Simulation summary

GeWS2Se2 [C2/m, no. 12] | rVV10 | average volume per atom 22.2 Å³ per atom
Sc4Bi3 [I-43d, no. 220] | DFT (r2SCAN) | net spin moment 0.43 Bohr magnetons per atom
SrYCuTeS2 [Cmcm], electrons | r²SCAN with spin–orbit coupling (remark: The undoped crystal's own electrons and holes change the coefficient by 10 μV/K or more up to 10¹⁸ per cm³ at 900 K, and the second set's often at heavier doping and lower temperature too. Those values hang on the gap, and on giving electrons and holes the same relaxation time. r2SCAN usually makes a gap too narrow. HSE06 gives these bands a gap of 1.42 eV) | peak relaxation-time-normalized power factor at 300 K 5.2 ×10¹⁰ W/(m K² s) | peak relaxation-time-normalized power factor at 600 K 14 ×10¹⁰ W/(m K² s) | peak relaxation-time-normalized power factor at 900 K 24 ×10¹⁰ W/(m K² s)
Sc6Sn2C [Fm-3m, no. 225] | DFT (r2SCAN) | DOS(EF) (with SOC) 0.90 per eV per atom
Co3S4 [C2/m, no. 12] | DFT (r2SCAN) | hole effective mass at 27 degrees from the direction perpendicular to the ab plane 0.30 m₀ | hole effective mass along the b axis 0.35 m₀ | hole effective mass mh* at 8° to the [10−1] axis 0.44 m₀
α-Hg3S2Cl2 [I213], (100) surface, ending in Hg over 2 S, from the bulk band edges | hybrid DFT (HSE06) | surface electron affinity χ 3.70 eV
C16H12O3 [P21, no. 4] | r²SCAN+rVV10 | ΔE(VB1–VB2) 0.03 eV
L10 FePt [P4/mmm, no. 123] | DFT (PBEsol) | average volume per atom 13.4 Å³ per atom [experiment: volume 13.80 Å³/atom (diffraction)]
K2ZnSe2 [Ibam, no. 72] | DFT (r2SCAN) | average volume per atom 29.4 Å³ per atom
Li12As2BiP [Imm2, no. 44] | DFT (PBEsol) | theoretical density 2.972 g/cm^3 | nearest-neighbor distance averaged over all atoms 2.542 Å | a 4.406 Å | b-axis length 15.70 Å | c lattice constant 7.642 Å | mean interatomic distance between bismuth and its 11 nearest neighbouring atoms 2.815 Å
interface of GaP0.5625As0.4375 with Al0.75Ga0.25P0.875Sb0.125 grown on In0.5Ga0.5P(001) | HSE06 with spin–orbit coupling | Ec(Al0.75Ga0.25P0.875Sb0.125) - Ec(GaAs0.4375P0.5625) -0.349 eV | Ev(GaAs0.4375P0.5625) - Ev(Al0.75Ga0.25P0.875Sb0.125) 0.264 eV | computed band gap Eg of GaP0.5625As0.4375 1.685 eV | computed band gap Eg of Al0.75Ga0.25P0.875Sb0.125 1.600 eV
BaZnCl2F2 [Cmc21, no. 36], (1 1 1) surface | DFT (r2SCAN) | surface energy per unit area 0.27 J m⁻²
BaCaGeSe4 [P21/m, no. 11] | r²SCAN+rVV10 | theoretical density 4.73 g/cm^3
a-Al2O3/Au3Ta interface | DFT (r2SCAN) (remark: a learned potential made the glass) | vacuum work function of the separated metal slab 4.68 eV | work of separation with slabs frozen at the interface geometry 0.788 J m⁻²
AgCuPtO4 [C2/m, no. 12], T/K = 300 | DFT (r2SCAN) | phonon thermal conductivity 5.8 W m-1 K-1 | monoisotopic lattice thermal conductivity 5.9 W m-1 K-1 | κL at 100 nm grain size 4.2 W m-1 K-1 | phonon thermal diffusivity 2.2 mm²/s | constant-volume heat capacity 2.69 MJ/(m³ K) | anharmonic phonon line width in % of frequency (heat-capacity-weighted average) 1.7
PrRh3B2 [P6/mmm] | DFT (r2SCAN) | 450 nm reflectance 45 % | 550 nm reflectance 50 % | 633 nm reflectance 58 % | 650 nm reflectance 59 %
OsGa2 [I4/mmm, no. 139] | r²SCAN+rVV10 | modulus of rigidity 142 GPa | Young's modulus 347 GPa
HfTiCu2Sn4 [P4mm] | DFT (r2SCAN) | closest Cu–Sn contact distance 2.61 Å | dNN(Sn–Sn) 2.91 Å | closest Ti–Sn contact distance 2.98 Å | closest Hf–Sn contact distance 2.99 Å
Au8GaSi2 [C2/m, no. 12] | DFT (r2SCAN) | plasma frequency 4.69 eV | √⟨v_F²⟩ 7.75 ×10⁵ m/s | figure of merit ρ0λ 18.4 ×10⁻¹⁶ Ω m² | smallest intraband plasma frequency 4.04 eV | largest principal value of ωp 5.26 eV | ρλ product along the best axis 14.7 ×10⁻¹⁶ Ω m²
PbBi2Te4 [R-3m, no. 166], temperature: 300 | Boltzmann equation in PET-MAD, on a structure that the potential relaxed and DFT didn't | relative coherence contribution to the lattice thermal conductivity at 300 K (BTE, machine-learned potential) 15.82 % | 4ph share of the total scattering rate of heat-carrying phonons at 300 K (phonon BTE with an ML potential) 9.4 % | mean free path above which phonons carry half of the heat at 300 K (Boltzmann transport, machine-learned potential) 19.9 nm | κ_lat (a axis, 300 K, MLIP-BTE) 1.37 W m-1 K-1 | κph,b (300 K, MLIP + BTE) 1.37 W m-1 K-1 | lattice thermal conductivity along [001] at 300 K obtained by solving the BTE with MLIP force constants 0.46 W m-1 K-1
RhZr2Te4 [C2/m, no. 12] | r²SCAN+rVV10 | average volume per atom 25.1 Å³ per atom
Pr3NbO4Cl6 [P63/m, no. 176] | DFT (r2SCAN) | ab-plane hole mass 4.5 m₀ | effective mass of holes in the c direction 3.8 m₀
SrTl2O2 [R-3m, no. 166] | OFR2 (remark: doubtful: it includes the strain energy of another functional's geometry) | E_form -1.55 eV/atom
C9H11NO5 [P21, no. 4] | hybrid DFT (HSE06) | computed bandgap energy 5.91 eV
Sr2Ca2Sb2S [I4/mmm], +4.5% shear strain between [001] and [110] | DFT (PBEsol) | hole eff. mass (directional harmonic avg.) 0.309 m₀ | total energy per atom referenced to zero strain 3.790 meV per atom | shear stress σs 0.843 GPa
BaCa4Cu2N4 [P4/ncc], (110) surface, ending in half a plane of Ba over CuN2 | DFT (r2SCAN) | occupied surface-state energy relative to the VBM 0.12 eV | bulk CBM minus lowest unoccupied surface-state energy 0.13 eV | average surface stress (fxx + fyy)/2 (positive in tension) 0.7 N/m
Hf4ZnGeC2 [P-6m2, no. 187] | DFT (r2SCAN) | absorptive part of the interband relative permittivity at 0.5 eV 62 | absorptive part of the interband relative permittivity at 0.75 eV 39 | absorptive part of the interband relative permittivity at 1 eV 41 | absorptive part of the interband relative permittivity at 1.25 eV 33 | absorptive part of the interband relative permittivity at 1.5 eV 17 | absorptive part of the interband relative permittivity at 2 eV 19
La2CoSi3 [P6/mmm], (20-21) surface, ending in CoSi3 over 4 La | DFT (r2SCAN) | local moment on the cobalt atoms nearest the surface 0.75 μ_B
BaEuCd4 [P6/mmm, no. 191] | DFT (r2SCAN) | E_form -0.39 eV/atom
CsGeCl3 [P21/c, no. 14] | HSE06, with r²SCAN's spin-orbit correction | computed band gap energy Eg of the photodiode material 4.17 eV
Hf2TiNiCu2Al3 [Amm2, no. 38] | DFT (r2SCAN) | stiffness matrix element C11 204 GPa | stiffness matrix element C12 116 GPa | stiffness matrix element C13 113 GPa | stiffness matrix element C22 228 GPa | stiffness matrix element C23 88.9 GPa | stiffness matrix element C33 242 GPa
C18H32Cl2N2O4 [P-1, no. 2] | hybrid DFT (HSE06) | computed bandgap energy 2.63 eV